La2PdNiPb2 (P-6m2) by HSE06 -> near-Fermi-level density of states (DOS, window half-width ≈ 0.2 eV) 0.594 states/eV per atom, G_VRH 28.84 GPa, polycrystalline Young's modulus (Hill) 76.06 GPa, stiffness matrix element C11 131.1 GPa, stiffness matrix element C12 85.56 GPa, stiffness matrix element C13 48.04 GPa
Mg2IrSi2 (P4/mbm) by r²SCAN -> near-Fermi-level density of states (DOS, window half-width ≈ 0.2 eV) 0.140 states/eV per atom
LiTmS2 (R-3m) by PBEsol+SOC -> near-Fermi-level density of states (DOS, window half-width ≈ 0.2 eV) 1.956 states/eV per atom, maximum site-projected spin moment 1.473 Bohr magnetons, maximum on-site orbital magnetic moment (absolute value) 2.539 Bohr magnetons
Pb3Si2C3 (Fmm2) by TM -> near-Fermi-level density of states (DOS, window half-width ≈ 0.2 eV) 0.479 states/eV per atom
SrPb2Bi (P4/mmm), ε_biax = -1.6% in the (110) plane by OFR2 -> near-Fermi-level density of states (DOS, window half-width ≈ 0.2 eV) 0.581 states/eV per atom, Fermi-surface average of v_F 6.069 10⁵ m/s, strain energy E_s 4.227 meV per atom, ⟨σ_∥⟩ (tension positive) -1.228 GPa
ScPd2Cu, (100) film, about 10 Å thick ({110} on the underlying tetragonal axes), with Mn for the outermost Cu by PBEsol -> near-Fermi-level density of states (DOS, window half-width ≈ 0.2 eV) 0.616 states/eV per atom, spin polarization P close to the Fermi level -20.11 %, maximum site-projected spin moment 4.178 Bohr magnetons
HfTi2C (Cmmm), (100) surface, 11.4 Å film by r²SCAN -> near-Fermi-level density of states (DOS, window half-width ≈ 0.2 eV) 0.942 states/eV per atom
Pd2AgZn6 (10-10) surface (P-62m), 12.8 Å thick film by HSE06 -> near-Fermi-level density of states (DOS, window half-width ≈ 0.2 eV) 0.271 states/eV per atom
Ti5Ag3 (P-4m2) by HSE06 -> near-Fermi-level density of states (DOS, window half-width ≈ 0.2 eV) 0.494 states/eV per atom, spin polarization P close to the Fermi level 27.83 %, maximum site-projected spin moment 1.335 Bohr magnetons
CuNiO2 (C2/c) by PBEsol -> near-Fermi-level density of states (DOS, window half-width ≈ 0.2 eV) 0.293 states/eV per atom, spin polarization P close to the Fermi level 34.85 %, maximum site-projected spin moment 0.689 Bohr magnetons
CoAg (R-3m) by r²SCAN-L -> near-Fermi-level density of states (DOS, window half-width ≈ 0.2 eV) 0.644 states/eV per atom, Fermi-surface average of v_F 4.753 10⁵ m/s, spin polarization P close to the Fermi level -57.40 %, maximum site-projected spin moment 1.840 Bohr magnetons
Ca2Au2Ga3Al (Cm), ε = +3.6% along [100], all other strain components zero by MS-B86bl -> near-Fermi-level density of states (DOS, window half-width ≈ 0.2 eV) 0.288 states/eV per atom
Fe3Ge (Pm-3m), -3% uniaxial strain along [111], other dimensions held by LDA -> near-Fermi-level density of states (DOS, window half-width ≈ 0.2 eV) 0.982 states/eV per atom, Fermi-surface average of v_F 1.962 10⁵ m/s, spin polarization P close to the Fermi level -61.58 %, maximum site-projected spin moment 2.061 Bohr magnetons; vs observed: unstrained Fe3Ge (Pm-3m): ordered moment = 2.2 μB (for Fe, magnetization and Mossbauer spectroscopy)
Pd2GeSe6 (C2/m) by r²SCAN+D3(BJ) -> near-Fermi-level density of states (DOS, window half-width ≈ 0.2 eV) 0.225 states/eV per atom
ZrRuSi2 (R-3m), using the ZrCoSi2 cell parameters by r²SCAN -> near-Fermi-level density of states (DOS, window half-width ≈ 0.2 eV) 0.421 states/eV per atom, Fermi-surface average of v_F 4.505 10⁵ m/s, isotropically averaged Drude plasma energy 4.605 eV, bare in-plane plasma frequency ω_p,ab 5.014 eV, free-carrier plasma energy in the c direction 3.650 eV, ⟨ρλ⟩ (orientational average) 13.18 10⁻¹⁶ Ω m²
Au2ZrAl (P4/mmm), using the Au2AgAl cell parameters by MS1 (remark: doubtful) -> near-Fermi-level density of states (DOS, window half-width ≈ 0.2 eV) 0.601 states/eV per atom, Fermi-surface average of v_F 5.565 10⁵ m/s
Ba2PtNi3 (R-3m) by HSE06 -> near-Fermi-level density of states (DOS, window half-width ≈ 0.2 eV) 0.123 states/eV per atom, G_VRH 26.08 GPa, polycrystalline Young's modulus (Hill) 70.72 GPa, stiffness matrix element C11 118.4 GPa, stiffness matrix element C12 59.46 GPa, stiffness matrix element C13 63.14 GPa
InGaPSb (P3m1) by PBEsol+SOC -> near-Fermi-level density of states (DOS, window half-width ≈ 0.2 eV) 0.136 states/eV per atom
CaLaInSn (F-43m) by HSE06 -> near-Fermi-level density of states (DOS, window half-width ≈ 0.2 eV) 0.478 states/eV per atom, Fermi-surface average of v_F 7.781 10⁵ m/s
Pd3SeS3Te2 (P3m1), using the Pt3SeS3Te2 cell parameters by vdW-DF3-opt2 -> near-Fermi-level density of states (DOS, window half-width ≈ 0.2 eV) 0.456 states/eV per atom
WMoRuPt (Ama2), using the NbMoRuPt cell parameters by HSE06 -> near-Fermi-level density of states (DOS, window half-width ≈ 0.2 eV) 0.437 states/eV per atom
CrGe (chromium monogermanide), (10-10)-oriented film, ≈12-Å-thick layer by BEEF-vdW -> near-Fermi-level density of states (DOS, window half-width ≈ 0.2 eV) 0.964 states/eV per atom
MgNi4Ga3 (R-3m), at 8 GPa by r²SCAN -> near-Fermi-level density of states (DOS, window half-width ≈ 0.2 eV) 0.422 states/eV per atom
IrGe (P213) by HSE06 -> near-Fermi-level density of states (DOS, window half-width ≈ 0.2 eV) 0.105 states/eV per atom, G_VRH 63.77 GPa, polycrystalline Young's modulus (Hill) 175.7 GPa, stiffness matrix element C11 328.5 GPa, stiffness matrix element C12 194.1 GPa, stiffness matrix element C44 61.60 GPa
CuLi2InF6 (R3) by PBEsol -> near-Fermi-level density of states (DOS, window half-width ≈ 0.2 eV) 0.847 states/eV per atom
InAuNiSn (P3m1) by OFR2 -> near-Fermi-level density of states (DOS, window half-width ≈ 0.2 eV) 0.497 states/eV per atom, Fermi-surface average of v_F 7.643 10⁵ m/s
ZrCuGeAs (100) surface (P4/nmm), 5.5 Å thick film by HSE06 -> near-Fermi-level density of states (DOS, window half-width ≈ 0.2 eV) 0.532 states/eV per atom
Mn2Ni4SiGe (P4/mmm) by optB88-vdW -> near-Fermi-level density of states (DOS, window half-width ≈ 0.2 eV) 0.739 states/eV per atom, spin polarization P close to the Fermi level -31.70 %, maximum site-projected spin moment 3.174 Bohr magnetons
ZrIn3 (I4/mmm), ε_biax = +2.4% in the (001) plane by LDA -> near-Fermi-level density of states (DOS, window half-width ≈ 0.2 eV) 0.409 states/eV per atom, Fermi-surface average of v_F 5.609 10⁵ m/s, strain energy E_s 13.89 meV per atom, ⟨σ_∥⟩ (tension positive) 4.446 GPa
Y4Co2InGa3 (Cm), +1.5% [010] uniaxial strain by LDA -> near-Fermi-level density of states (DOS, window half-width ≈ 0.2 eV) 0.939 states/eV per atom
SrMgGe4 (P6/mmm) by PBEsol (remark: doubtful) -> near-Fermi-level density of states (DOS, window half-width ≈ 0.2 eV) 0.394 states/eV per atom
LaCoGe (P4/nmm) by LDA -> near-Fermi-level density of states (DOS, window half-width ≈ 0.2 eV) 0.579 states/eV per atom, spin polarization P close to the Fermi level 21.54 %, maximum site-projected spin moment 0.490 Bohr magnetons